With r²SCAN, we obtain for B$_{4}$Co$_{4}$Zr (space group P4$_{2}$/n) a quadrupole coupling size (Co) of 23.0 MHz, a highest NQR line (Co) of 4.76 MHz, a field gradient Vzz (B) of -0.72 ×10²¹ V/m², a field gradient's asymmetry (B) of 0.70, a quadrupole coupling size (B) of 0.706 MHz and a highest NQR line (B) of 0.381 MHz. Calculations on PdSc$_{6}$Si$_{2}$ (space group P$\bar{6}$2m) with r²SCAN yield an interband ε2 (0.5 eV) of 47, an interband ε2 (0.75 eV) of 39, an interband ε2 (1 eV) of 36, an interband ε2 (1.25 eV) of 25, an interband ε2 (1.5 eV) of 21 and an interband ε2 (2 eV) of 12. Calculations on CoFe$_{2}$Ni (space group P4/mmm) (-3% (110) biaxial strain) with GGA-PBEsol yield a computed band gap of 0.00 eV. Calculations on ClF$_{3}$Sn$_{2}$ (space group P2$_{1}$/m) with r²SCAN+rVV10 shifted to the HSE06 gap yield an onset of direct absorption at 1 per μm of 4.12 eV, a computed onset above band gap of 0.16 eV, an onset of direct absorption at 10 per μm of 4.52 eV, a direct absorption at 589 nm of 0.00 per μm and an efficiency of an ideal solar cell 0.5 μm thick by direct absorption of 0.0 %. With PET-MAD-S 1.6 (machine-learned potential), we obtain for Ti2ZnN (space group P63/mmc) (-1% biaxial strain in the (0001) plane) an energy relative to the unstrained cell of 2.128 meV/atom and a mean in-plane stress, positive in tension of -2.608 GPa. Calculations on Ge$_{3}$S$_{2}$Se (space group P2$_{1}$/m) with r²SCAN+rVV10 yield an isochoric specific heat at 298 K of 0.391 J/(g K). Calculations on Cu2FeSiSe4 (space group I-42m) with r²SCAN yield a bulk over shear modulus of 2.49, a longitudinal sound speed of 4.60 km/s, a transverse sound speed of 2.35 km/s, a mean sound speed of 2.63 km/s, a Debye temperature of 284 K and a minimum lattice thermal conductivity of 0.68 W/(m K). With r²SCAN+U, we obtain for Mg$_{4}$Mn$_{9}$O$_{13}$ (space group R3m) a distance to the next valence band of its spin of 0.01 eV. Calculations on Fe on the Ag site ($\mathrm{Fe_{Ag}}$) in chalcopyrite silver aluminum sulfide (on 1 of 8 sublattice sites) with r²SCAN+rVV10 yield a net spin moment of the cell of 3 μB and a largest spin moment on one atom of 2.740 μB. Calculations on Al$_{2}$MnTa (space group P4/mmm) with r²SCAN (remark: doubtful: it relaxed to a cell whose proportions differ from the given one's by over 8%; without LO-TO splitting) yield a highest zone-center phonon frequency of 307 cm-1. With GGA-PBEsol, we obtain for C$_{4}$MgN$_{4}$PbS$_{4}$ (space group I$\bar{4}$) (cell parameters taken from MgHgC$_{4}$N$_{4}$S$_{4}$) (remark: without LO-TO splitting) a highest zone-center phonon frequency of 2151 cm-1. With r²SCAN+U, we obtain for Ba2UVO6 (space group R-3m) an energy above hull of 0.0 meV/atom and a density of 7.47 g/cm³. With r²SCAN+rVV10, we obtain for C$_{15}$H$_{18}$N$_{2}$O$_{4}$ (space group P$\bar{1}$) an energy above hull of 263 meV/atom, a cohesive energy of 4.76 eV/atom and a density of 1.40 g/cm³. With r²SCAN+rVV10, we obtain for ordered Cs$_{0.5}$Li$_{0.5}$Br (space group P4/nmm) an electron density of states mass of 0.36 m_e, an effective density of conduction states at 300 K of 5.5e+18 per cm³, a distance to the next conduction band of 0.34 eV, a hole mass of 0.89 m_e, a hole density of states mass of 4.3 m_e and an effective density of valence states at 300 K of 2.2e+20 per cm³. With r²SCAN with HSE06 band edges, we obtain for a missing Ag atom ($\mathrm{V_{Ag}}$) in AgGaO$_{4}$Zn$_{2}$ (space group I$\bar{4}$2m) (remark: further charges may be stable) a zero phonon line (electron capture at charge 0) of 0.81 eV, a relaxation energy (electron capture at charge 0) of 0.64 eV, a mean phonon energy (electron capture at charge 0) of 51 meV, a lower bound on the Huang Rhys factor (electron capture at charge 0) of 12.6 and a classical barrier to nonradiative capture (electron capture at charge 0) of 0.01 eV. Calculations on SrYAgTe3 (space group P21/m) with r²SCAN+rVV10 (remark: without LO-TO splitting) yield a highest zone-center phonon frequency of 180 cm-1. Calculations on S (space group I4/mmm) (at 1 GPa) with r²SCAN+rVV10 yield a volume of 21.3 Å³/atom. When S (Fddd) at ambient pressure is measured, the volume is 26.15 Å³/atom (293 K, diffraction). With Meep, on r²SCAN, we obtain for Mo$_{3}$Si$_{4}$ (space group I4/mmm) a wire-grid extinction ratio at 193 nm of 27.0 dB and a wire-grid transmittance at 193 nm of 39 %. Calculations on FeMnO$_{12}$P$_{3}$Ti (space group R3c) with r²SCAN+U yield a bulk modulus of 142 GPa. Calculations on GeRuSm (space group Pnma) with r²SCAN yield an interband ε2 (3 eV) of 15 and an interband ε2 (5 eV) of 10. With GGA-PBEsol, we obtain for Ba6MgAu (space group I4/mmm) a volume of 45.7 Å³/atom. Calculations on a neutral missing Ni atom ($\mathrm{V_{Ni}}$) (site 3 of 3) in FeNi$_{7}$ (space group P4/mmm) (supercell of 32 atoms, under iron-rich conditions) with SevenNet-l3i5 (machine-learned potential) yield a formation energy of 1.06 eV. Calculations on AsCdP (space group P3m1) with r²SCAN yield a volume of 20.4 Å³/atom. Calculations on CoHfNi$_{2}$ (space group P4/mmm) with r²SCAN yield a shear modulus of 102 GPa, a Young's modulus of 261 GPa, a Poisson ratio of 0.28, a density of 11.7 g/cm³, a hydrostatic bulk modulus of 193 GPa and a universal anisotropy index of 0.46. With r²SCAN + spin-orbit coupling, we obtain for CB electrons in S$_{4}$Y$_{2}$Zn (space group Pnma) a highest power factor over relaxation time (300 K) of 13 ×10¹⁰ W/(m K² s) and a highest power factor over relaxation time (600 K) of 25 ×10¹⁰ W/(m K² s). Calculations on lithium nitridotungstate (space group P4$_{2}$/nmc) with r²SCAN yield a computed band gap of 3.57 eV. Calculations on ZrSi2 (space group Cmcm) with HSE06+D3 (remark: perhaps far from converged in the k-mesh) yield an isotropic shear modulus of 120 GPa, an isotropic Young's modulus of 283 GPa, an isotropic Poisson's ratio of 0.183, an elastic constant C11 of 282 GPa, an elastic constant C12 of 89.9 GPa and an elastic constant C13 of 108 GPa. As measured, ZrSi2 (Cmcm) has a Young's modulus of 234.8 GPa (ceramic, 293 K, hot pressed, grain size 20-30 um) and a Poisson's ratio of 0.22. With HSE, we obtain for Hf$_{2}$InN$_{3}$Na$_{2}$O$_{2}$ (space group R$\bar{3}$m) a computed band gap of 2.46 eV. With r²SCAN, we obtain for Co$_{2}$Pt$_{3}$Rh$_{3}$ (space group Pmmm) a states at the Fermi level of 0.85 per eV per atom. With r²SCAN, we obtain for Mn$_{5}$SiV$_{4}$ (space group P4/mmm) a net magnetic moment of 0.42 μB/atom. With r²SCAN, we obtain for LaNiSi$_{2}$ (space group Cmcm) a states at the Fermi level per eV per atom of its element (La 5d) of 0.50, a states at the Fermi level per eV per atom of its element (La 4f) of 0.083, a states at the Fermi level per eV per atom of its element (Ni 3d) of 0.40 and a states at the Fermi level per eV per atom of its element (Si 3p) of 0.24. With r²SCAN+rVV10, we obtain for the Na–Sb exchange defect in Na$_{3}$SbSe$_{3}$ (space group P2$_{1}$3) (charge: 0) an energy to exchange two nearby atoms of 0.42 eV.